We ran DFT-r2SCAN on ThURh2Pt2 in P4/nmm and found that its mean atomic volume is 19.6 Å3/atom.

We ran DFT-PBEsol on Ir2ZnAl in P4/mmm and found that its mean atomic volume is 13.3 Å3/atom.

We ran DFT-PBEsol on Mg2HgZnS4 in Pm and found that its mean atomic volume is 22.3 Å3/atom.

We ran DFT-r2SCAN on PbBi2TiO6 in Cmc21 and found that its mean atomic volume is 16.2 Å3/atom.

When SrCd2As2 in C2/m is calculated with PET-OMAD-S (machine-learned potential), the mean atomic volume is 25.0 Å3/atom.

When BiMnO3 (bismuth manganite) in C2/c is calculated with DFT-r2SCAN, the mean atomic volume is 12.2 Å3/atom.

We ran DFT-r2SCAN on CuZnAl in P-3m1 and found that its mean atomic volume is 13.4 Å3/atom.

When Sr14C38P7 in P-3 is calculated with DFT-r2SCAN, the mean atomic volume is 15.3 Å3/atom.

We ran DFT-PBEsol on ordered Ga0.5Al0.5P in P-4m2 and found that its mean atomic volume is 20.3 Å3/atom.

When Li2SrAs in P4/nmm is calculated with r²SCAN+rVV10, the mean atomic volume is 24.4 Å3/atom.

When Ag(AsF6)F in P21/m is calculated with DFT-r2SCAN, the mean atomic volume is 14.8 Å3/atom. In experiments on Ag(AsF6)F (Pnma), the volume is 14.52 Å³/atom (diffraction).

When WC-type molybdenum phosphide is calculated with DFT-PBEsol, the mean atomic volume is 14.1 Å3/atom. When it is measured, the volume is 14.35 Å³/atom (diffraction).